Simulation summary

Q: What does r2SCAN+rVV10 give for monolayer SnSe2 supported on Ti3C2Cl2?
A: The unrelaxed work of separation is 0.237 J/m², the spacing is 3.433 Å, the work function of the contact is 4.532 eV and the change of vacuum level on adding the sheet is 0.708 eV.

Task: estimate the r2SCAN+rVV10 result for HgCd2Te2Se (I-4m2).
Answer: formation energy -0.5 eV/atom

Task: estimate the HSE06 result for Mg5Si2O8F2 (P21/c).
Answer: calculated band gap 7.0 eV

Q: What does r2SCAN+U give for the (0001) surface plane of Sn2MnBa3O9 (P-3m1) (terminated by a half-occupied layer of Mn, with BaO3 beneath, from the bulk band edges)?
A: The surface electron affinity is 3.5 eV.

Q: What does r2SCAN give for Ga3Pt4La2Ca (P-4m2)?
A: The states at the Fermi level is 0.66 per eV per atom.

Q: What does PBEsol give for Sc3Y3AsSe5 (Cm)?
A: The formation energy is -1.7 eV/atom.

Task: estimate the r2SCAN result for Cs2Rb2V2O7 (C2/m).
Answer: electron density of states mass 4.1 m_e, effective density of conduction states at 300 K 2.1e+20 per cm³, distance to the next conduction band 0.01 eV, hole mass 14 m_e, hole density of states mass 13 m_e and effective density of valence states at 300 K 1.2e+21 per cm³

Q: What does r2SCAN+rVV10 give for Al5AgTe8 (P-42m)?
A: The band centre from the valence band top (filled shells, Te 5p) is -2.97 eV.

Q: What does vdW-DF3-opt1 give for the (1 0 0) surface plane of BiTi2Hf2Sb (I4mm) (slab thickness = 7.9 Å) (remark: doubtful: it includes the strain energy of another functional's geometry)?
A: The surface energy is 1.7 J/m2.

Task: estimate the PBEsol result for barium yttrium tantalate (C2/m).
Answer: calculated band gap 3.6 eV
Measurements on Ba2YTaO6 (Fm-3m) find a band gap of 4.6 eV (powder, diffuse reflectance).

Task: estimate the r2SCAN result for SnCu2CaS4 (I-42m) (remark: signs depend on the cell's orientation).
Answer: piezoelectric stress coefficient (e14) -0.39 C/m² and piezoelectric stress coefficient (e36) -0.35 C/m²

Q: What does r2SCAN give for GaAg2Sc3 (P4/mmm)?
A: The electrons per atom (filled shells, Sc 3d) is 1.9, the band centre from the Fermi level (filled shells, Sc 3d) is -1.82 eV, the electrons per atom (filled shells, Ag 4d) is 9.7, the band centre from the Fermi level (filled shells, Ag 4d) is -5.38 eV, the electrons per atom (filled shells, Ga 4s) is 1.3 and the band centre from the Fermi level (filled shells, Ga 4s) is -6.56 eV.

Task: estimate the GW (G0W0 from r2SCAN) result for TiMgN2 (R-3m).
Answer: quasiparticle weight at valence top 0.75 and quasiparticle weight at conduction bottom 0.75

Q: What does PBEsol give for the (11-20) surface plane of ZnCuOS (P3m1) (slab thickness = 5.0 Å)?
A: The work function is 5.6 eV.

Q: What does r2SCAN shifted to the HSE06 gap give for AuCoNa2H6 (P-3m1)?
A: The refractive index at long wavelengths is 2.13, the electronic permittivity is 4.55, the refractive index at 589 nm is 2.29, the birefringence at long wavelengths is 0.598, the birefringence at 589 nm is 0.794 and the onset of direct absorption at 1 per μm is 2.73 eV.

Q: What does r2SCAN give for Ga2PdSrGe (Cmcm)?
A: The states at the Fermi level per eV per atom of its element (Sr 4d) is 0.23, the states at the Fermi level per eV per atom of its element (Pd 4d) is 0.20, the states at the Fermi level per eV per atom of its element (Ga 4s) is 0.072, the states at the Fermi level per eV per atom of its element (Ga 4p) is 0.24, the states at the Fermi level per eV per atom of its element (Ge 4s) is 0.038 and the states at the Fermi level per eV per atom of its element (Ge 4p) is 0.26.

Task: estimate the r2SCAN+rVV10 result for Sr2TeBrCl (C2/m).
Answer: formation energy -2.3 eV/atom

Q: What does r2SCAN+rVV10 with HSE06 band edges give for an As-on-Se substitution in Pd3Rb2Se4 (Fddd)?
A: The unpaired electrons (charge +1) is 0.00, the unpaired electrons (charge 0) is 1 and the unpaired electrons (charge -1) is 0.00.

Task: estimate the r2SCAN result for the (2 1 1) surface plane of Pd4Mg8Ca (I4/mmm).
Answer: surface energy 1.0 J/m2

Task: estimate the r2SCAN result for CsPO2N2H4 (P43212).
Answer: powder d 0.00 pm/V and largest d with pump and harmonic polarised alike 0.00 pm/V

Task: estimate the r2SCAN+rVV10 result for AgSr2Sb2 (C2/m).
Answer: states at the Fermi level per eV per atom of its element (Sr 4d) 0.042, states at the Fermi level per eV per atom of its element (Ag 4d) 0.005, states at the Fermi level per eV per atom of its element (Sb 5s) 0.005 and states at the Fermi level per eV per atom of its element (Sb 5p) 0.041

Q: What does r2SCAN+U give for MnCeCsO3 (Cmcm)?
A: The electron mass (along b) is 0.43 m_e, the electron mass (along c) is 0.44 m_e and the electron mass (along a) is 0.47 m_e.

Task: estimate the DD-RSH-CAM result for a Zr-on-Y substitution in ZnYPO (R-3m).
Answer: transition level above valence band (+1/0) 1.77 eV, transition level below conduction band (+1/0) 0.51 eV, transition level above valence band (0/-1) 1.82 eV, transition level below conduction band (0/-1) 0.46 eV, transition level above valence band (-1/-2) 2.23 eV and transition level below conduction band (-1/-2) 0.05 eV

Task: estimate the r2SCAN result for GaCrRh2 (I4/mmm).
Answer: calculated band gap 0.0 eV